{"compound": "CuY₅Te₄", "space_group": "C2/m", "method": "HSE06 hybrid DFT", "theoretical bandgap [eV]": 0.00}
{"compound": "AuCuCs₂F₈", "space_group": "Immm", "method": "HSE06 hybrid DFT", "theoretical bandgap [eV]": 3.49}
{"compound": "perovskite PdEuH₃", "method": "r2SCAN meta-GGA", "theoretical bandgap [eV]": 0.00}
{"compound": "CeKSiS₄", "space_group": "P2₁", "method": "HSE06 hybrid DFT", "theoretical bandgap [eV]": 3.50, "observed": "band gap 2.68 eV (powder, diffuse reflectance)"}
{"compound": "SnZnCd₂F₈", "space_group": "Cmmm", "method": "HSE06 hybrid DFT", "theoretical bandgap [eV]": 3.85}
{"compound": "Mg₂BaP₂", "space_group": "P-3m1", "method": "HSE06 hybrid DFT", "theoretical bandgap [eV]": 1.80}
{"compound": "Heusler Co2FeGe", "space_group": "Fm-3m", "method": "HSE06 hybrid DFT", "theoretical bandgap [eV]": 0.00}
{"compound": "Ga₄SrBaO₈", "space_group": "F-43m", "method": "GGA-PBEsol", "theoretical bandgap [eV]": 1.57}
{"compound": "Pu₃NaK₄O₈", "space_group": "R-3m", "method": "HSE06 hybrid DFT", "theoretical bandgap [eV]": 0.59}
{"compound": "ordered Ge₀.₁₂₅Si₀.₈₇₅", "space_group": "Cm", "system": "-2.4% biaxial strain in (001), no Poisson relaxation", "method": "HSE06 hybrid DFT", "theoretical bandgap [eV]": 0.87}
{"compound": "TiWSi", "space_group": "Pmmn", "method": "WC", "theoretical bandgap [eV]": 0.00}
{"compound": "Na₃BI₆", "space_group": "C2/m", "method": "HSE06 hybrid DFT", "theoretical bandgap [eV]": 3.16}